| Crystal | Symmetry | Case | Functional | Theoretical electronic band gap [eV] | experiment |
|---|---|---|---|---|---|
| rutile GeO2 | - | P = 1.5 GPa | HSE06@PBE | 3.49 | GeO2 (rutile, P42/mnm) at ambient pressure: band gap = 4.68 eV |
| Sc2GaN3 | I4/mmm | uniaxial strain ∥ [001]: -3% | GGA-PBEsol | 0.30 | - |
| antifluorite Li2Se | Fm-3m | -1% biaxial strain in the (111) plane | LDA | 2.75 | - |
| SnO | Iba2 | - | r2SCAN+rVV10 | 1.46 | SnO (P4/nmm): band gap = 0.7 eV |